Computed values

According to r²SCANh, monoclinic Be2ZnN2 (space group C2/m) has a computed least direct gap of 3.73 eV and a density of 4.54 g/cm³.
According to LAK, LiSrP (space group Pnma) has a computed least direct gap of 1.85 eV.
According to HSE06, tetragonal HgLi2O2 (space group I4/mmm) has a computed least direct gap of 4.59 eV and a density of 5.79 g/cm³.
At the HSE06 level, scotlandite (PbSO3) shows a computed least direct gap of 4.36 eV, a density of 6.36 g/cm³ and an energy above competing phases of 120 meV/atom. In the lab, it shows a density of 6.44 g/cm³ (scotlandite, monoclinic, calculated from X-ray cell).
According to HSE06, monoclinic NiGaO5As (space group C2/c) has a computed least direct gap of 3.80 eV and a density of 5.15 g/cm³.
According to r²SCAN+U, rhombohedral V2Ni2Sr4O11 (space group R-3m) has a computed least direct gap of 2.28 eV.
At the r²SCAN+U level, monoclinic SnMn2O6 (space group C2/m) shows a computed least direct gap of 1.71 eV.
According to HSE06, YOF (space group R-3m) has a computed least direct gap of 6.76 eV. In experiments on it, the band gap is 7.2 eV (powder).
At the HSE06+D3 level, NH4GaHBr3 (space group P213) shows a computed least direct gap of 5.96 eV, a density of 2.71 g/cm³ and an energy above competing phases of 19 meV/atom.
According to HSEsol, hexagonal Zn3K2CsAs3 (space group P-6m2) has a computed least direct gap of 1.13 eV, a density of 4.31 g/cm³ and an energy above competing phases of 0 meV/atom.
According to HSE06, tetragonal AlLiSi3O8 (space group P-4) has a computed least direct gap of 7.45 eV.
According to HSE06, tetragonal ThCeN2Te (space group P4/nmm) has a computed least direct gap of 1.44 eV.
According to HSE06, monoclinic Hg2SbF7 (space group P2/m) has a computed least direct gap of 3.03 eV.
At the HSE06 level, rhombohedral Pt3Rb2O4 (space group R-3m) shows a computed least direct gap of 3.05 eV and a density of 7.66 g/cm³.
At the HSE06 level, monoclinic Ga2PtBr8 (space group C2/m) shows a computed least direct gap of 3.31 eV.
At the HSE06 level, triclinic TaAgO3 (space group P-1) shows a computed least direct gap of 3.36 eV.
At the HSE06 level, cubic HgTlF3 (space group Pm-3m) shows a computed least direct gap of 5.19 eV.
According to GGA-PBE, monoclinic Be5Ca4B2N8 (space group Cm) (spin-paired calculation) has a computed least direct gap of 1.80 eV.
According to HSE06, Y2Te2Se (space group R-3m) has a computed least direct gap of 2.00 eV.
According to r²SCAN, orthorhombic AlMg2LiF8 (space group Cmm2) has a computed least direct gap of 8.40 eV.
According to HSE06, monoclinic TcP2O7 (space group C2/c) has a computed least direct gap of 3.63 eV.
According to HSE06, orthorhombic Bi2CdSrK2 (space group Pmc2_1) has a computed least direct gap of 0.22 eV.
According to GGA-PBE, triclinic IrSiB2P5 (space group P1) has a computed least direct gap of 1.87 eV.
According to r²SCANh, BaHgO2 (space group P-31m) has a computed least direct gap of 3.31 eV, a density of 7.18 g/cm³ and an energy above competing phases of 65 meV/atom.